Computed values

ScTiGa$_{2}$ (P4/mmm) by DFT-r2SCAN → V$_{zz}$ at the Sc nucleus 0.02 ×10²¹ V/m², V$_{zz}$ at the Ti nucleus 2.76 ×10²¹ V/m², EFG asymmetry parameter η at the Ti site 0.00, unsigned quadrupole coupling constant (QCC) of Ti 16.5 MHz, highest-frequency Ti NQR line 3.53 MHz, V$_{zz}$ at the Ga nucleus -8.61 ×10²¹ V/m²
lead telluride (P6$_{3}$/mmc), uniaxial strain ε = +1.6% along [11$\bar{2}$0] by PBEsol0 → volume per atom 34.0 Å³ per atom; vs experiment: unstrained PbTe (Fm-3m): volume 33.36 Å³/atom (120 K, diffraction)
RbCeRuH$_{6}$ (F$\bar{4}$3m) by DFT-r2SCAN → depth of the opposite-spin valence-band top below the VBM 0.49 eV
α-bismuth oxide (P2$_{1}$/c), Cl substitutional on O (Cl$_{\mathrm{O}}$), Wyckoff position 4e (0.27, 0.55, 0.37), at the chemical potential limit most favorable to the defect by r2SCAN with HSE06 band edges (remark: further charges may be stable) → formation energy (charge +1, Fermi level at VBM) -0.34 eV, formation energy (charge -1, Fermi level at VBM) 5.13 eV
Ca3PdSb2 (Pnma) by r2SCAN + spin-orbit coupling → r²SCAN bandgap including SOC 0.35 eV
C2/m Ga2O3(100) on F-43m TiPtGe(100) by r2SCAN+rVV10 with HSE06 band edges → VBM of Ga$_{2}$O$_{3}$ relative to TiPtGe -3.41 eV, CBM of Ga$_{2}$O$_{3}$ relative to TiPtGe -0.75 eV
C$_{4}$H$_{10}$N$_{2}$ (P2$_{1}$/c) by r2SCAN+rVV10 → C 2p orbital occupancy per atom 2.8, barycentre of the filled part of the C 2p band referenced to the valence band edge E$_{v}$ -5.36 eV, H 1s orbital occupancy per atom 0.7, barycentre of the filled part of the H 1s band referenced to the valence band edge E$_{v}$ -5.54 eV, N 2p orbital occupancy per atom 3.8, barycentre of the filled part of the N 2p band referenced to the valence band edge E$_{v}$ -4.05 eV
MgCdO2 (R-3m), at 600 K by DFT-r2SCAN → phonon thermal conductivity along the a axis 4.3 W/m·K, κ$_{L}$ along b 4.3 W/m·K, lattice thermal conductivity along the c axis 3.7 W/m·K
Am$_{6}$ZrO$_{12}$ (R$\bar{3}$) by DFT-r2SCAN → bulk elastic modulus 158 GPa
MgAu2Ga (P63/mmc) by WC → density of states within about 0.2 eV of the Fermi energy 0.222 states/eV per atom
YRuSi (010) (Pnma), 8.6 Å thick film by DFT (LDA) → workfunction 3.93 eV
CsGdCdTe$_{3}$ (Cmcm) by DFT-HSE06 → calculated band gap 2.24 eV
K$_{2}$Nd$_{2}$IrO$_{7}$ (R$\bar{3}$c) by DFT-r2SCAN → E(VB) − E(VB−1) in the spin channel of the valence-band maximum 0.00 eV
La9Ni5O19 (Fmm2) by r2SCAN+U → volume per atom 14.3 Å³ per atom
C6H4Cl2N2O2 (P21/c) by r2SCAN+rVV10 → m$_{h}$* (7° from a) 7.6 m_0, m$_{h}$* along b 8.4 m_0
YbBO$_{2}$(OH) (P2$_{1}$/c) by DFT-r2SCAN → mean atoms-in-molecules (AIM) charge on Yb 1.67 e, mean atoms-in-molecules (AIM) charge on H 0.63 e, mean atoms-in-molecules (AIM) charge on B 2.40 e, mean atoms-in-molecules (AIM) charge on O -1.57 e